Computed values

At the r²SCAN and r²SCAN+rVV10 level, Cd5SeS4 in No. 160 (remark: signs depend on the cell's orientation) shows an electro-optic coefficient r33 of -3.84 pm/V, an electro-optic coefficient r22 of 2.66 pm/V, an electro-optic coefficient r13 of 1.72 pm/V and an electro-optic coefficient r51 of 1.71 pm/V.
According to r²SCAN+U, brownmillerite-type Ca2Co2O5 in No. 57 has an atomic volume of 12 Å3/atom. Experiment gives it a volume of 11.94 Å³/atom (100 K, diffraction).
According to r²SCAN+rVV10, Im-3m Na(110) on P63/mmc InSe(0001) (remark: this method failed a lab check: work of separation) has a work of interfacial separation of 0.52 J/m^2.
According to r²SCAN+rVV10, C8H6ClN3O in No. 2 has an E_hull of 282 meV/atom, an E_coh of 5.08 eV/atom and a density of 1.68 g cm⁻³.
At the r²SCAN+rVV10 level, Sr2YGaTe5 in Cmc21 shows a bulk elastic modulus of 36 GPa.
According to DFT-r2SCAN, cubic Mn2RuGa has a density of 8.40 g cm⁻³, a decomposition energy ΔE_d (compound minus competing phases) of -33 meV/atom, an E_coh of 4.19 eV/atom and a density of states at the Fermi level of 0.34 per eV per atom.
At the DFT-r2SCAN level, the (01-12) surface of Mo6Co7 mu phase (top layer Mo2Co2, then Co) shows a magnetic moment within the atomic spheres of the uppermost Co atoms of 1.93 μB.
At the r²SCAN+rVV10 level, SrYAgTe3 in P21/m shows a CBM effective mass of 0.42 m_0.
At the DFT-r2SCAN level, Mg2TaRh5B2 in No. 127 shows a mean imaginary dielectric constant ε₂ due to interband transitions at wavelengths of 800 to 2500 nm of 29.
According to r²SCAN + spin-orbit coupling, p-type transport in AgPdRhO4 in No. 74 (remark: The undoped crystal's own electrons and holes change the coefficient by 10 μV/K or more up to 10¹⁸ per cm³ at 300 K, up to 10²⁰ at 600 K and up to 10²¹ at 900 K, and the second set's often at heavier doping and lower temperature too. Those values, of which some even have their sign reversed, hang on the gap, and on giving electrons and holes the same relaxation time. r2SCAN usually makes a gap too narrow. HSE06 gives these bands a gap of 1.21 eV) has a thermoelectric power (TEP) at 600 K with doping of 1e+18 per cubic centimetre of -168 uV/K, a thermoelectric power (TEP) at 600 K with doping of 1e+19 per cubic centimetre of -99 uV/K, a thermoelectric power (TEP) at 600 K with doping of 1e+20 per cubic centimetre of 285 uV/K and a thermoelectric power (TEP) at 600 K with doping of 1e+21 per cubic centimetre of 188 uV/K.
At the DFT-r2SCAN level, Zr3Co2Ga3 in No. 189 (shear strain of +4.5% between the [1-100] and [0001] directions) shows an average nearest-neighbour interatomic distance of 2.614 angstrom, a min. Co–1NN distance of 2.572 angstrom and a maximum first-shell bond length around cobalt of 2.683 angstrom.
At the r²SCAN+rVV10 level, TlCa2AcSe4 in No. 10 shows a hole effective mass at 4° from [101] of 0.34 m_0, a hole eff. mass (b direction) of 0.63 m_0 and a hole effective mass at 3° from [10−1] of 11 m_0.
At the DFT-r2SCAN level, CaGa2As2 in R-3m (remark: without LO-TO splitting) shows a highest-frequency Γ mode without LO–TO splitting of 281 cm^-1.
According to r²SCAN+rVV10, BS2 in P21/c has an electron effective mass along the b axis of 0.72 m_0, a m_n* at 8° to the bc-plane normal of 2.0 m_0 and an electron effective mass in a direction tilted 8 degrees from the c axis of 3.5 m_0.
At the DFT-HSE06 level, In4BiTe2 in No. 141 shows a theoretical E_gap of 0.0 eV.
According to r²SCAN+rVV10, RbAcVS4 in No. 11 has a principal component of the electric field gradient at the vanadium site of -8.43 ×10²¹ V/m², a η_Q(V) of 0.27, a magnitude of C_Q(V) of 10.6 MHz and a frequency of the uppermost V NQR line of 2.25 MHz.
At the DFT-r2SCAN level, the (010) surface of Sc2ZrGe3 in No. 63 shows a work function Φ of 2.9 eV.
According to DFT-r2SCAN, La2RuPt3Si4 in No. 115 has an average QTAIM charge of La of 1.62 e, an average QTAIM charge of Ru of -0.69 e, an average QTAIM charge of Pt of -1.76 e and an average QTAIM charge of Si of 0.68 e.
At the r²SCAN+rVV10 and HSE06 level, K6CoSe4 in No. 186 shows a highest longitudinal piezoelectric constant e of 0.41 C/m2, a maximum d_33 over all directions of 26.5 pC/N, a maximum shear piezoelectric coefficient d of 29.0 pC/N, an absolute value of the hydrostatic piezoelectric charge coefficient of 6.0 pC/N, a highest longitudinal piezoelectric coefficient g of 355 mV m/N and a max. coupling kt² of 9.0 %.
According to DFT-r2SCAN, Ti4MnIr3 in No. 139 has an unscreened plasma frequency of 3.65 eV, an rms electron group velocity at E_F of 3.20 ×10⁵ m/s, a ρλ of 12.5 ×10⁻¹⁶ Ω m², a ħω_p,min of 3.30 eV, a largest intraband plasma frequency of 4.27 eV and a product of resistivity and electron mean free path along the most favourable axis of 8.98 ×10⁻¹⁶ Ω m².
At the DFT-r2SCAN level, the (100) surface of GeSiS4 in No. 82 shows an E_surf of 0.5 J/m^2.
According to rVV10, BiRhBr6 in No. 5 has a theoretical E_gap of 1.0 eV.
According to DFT-r2SCAN, BaAsF5 in No. 2 (300 K) has a κ_lat (a axis) of 1.1 W/mK, a phonon thermal conductivity along b of 1.0 W/mK and a lattice part of the thermal conductivity along c of 1.2 W/mK.
At the GLLB-SC level, MgCd5Te6 in No. 21 shows a directionally averaged hole effective mass (harmonic mean) of 0.253 m_0.
At the DFT-r2SCAN level, Sc2Rh2O7 in No. 227 shows an electronic density of states at the Fermi level N(E_F) of 0.25 per eV per atom.
At the r²SCAN+rVV10 level, Pb2GeTeSe2 in P3m1 (remark: the crystal is unstable) shows an energy to release solid Se of 0.24 eV per Se atom.
According to DFT-r2SCAN, PrNiSb2 in No. 129 has a spectral width of the hyperbolic regime of 0.00 eV and a mean imaginary dielectric constant ε₂ due to interband transitions at wavelengths of 800 to 2500 nm of 37.
At the DFT-r2SCAN level, Mn6GaSnC2 in No. 123 shows a formation energy per atom of -0.1 eV/atom.
At the DFT-HSE06 level, PrPS in No. 62 (remark: 4f levels left out) shows a theoretical E_gap of 0.7 eV.
According to DFT-PBEsol, CoNiSi2 in No. 11 (4:4 superlattice) has an average distance d_avg from Ni to the 10 nearest atoms of 2.474 angstrom and an average distance d_avg from Co to the 10 nearest atoms of 2.470 angstrom.
According to DFT-r2SCAN, inverse spinel MgGa2O4 in No. 74 (300 K) has a κ_lat (a axis) of 32 W/mK, a phonon thermal conductivity along b of 29 W/mK and a lattice part of the thermal conductivity along c of 28 W/mK. In experiments on MgGa2O4 (spinel, Fd-3m), the thermal conductivity is 16.26 W/(m K) (single crystal, 298 K).
At the WC level, Ag6AsPS8 in No. 6 shows a theoretical E_gap of 0.6 eV.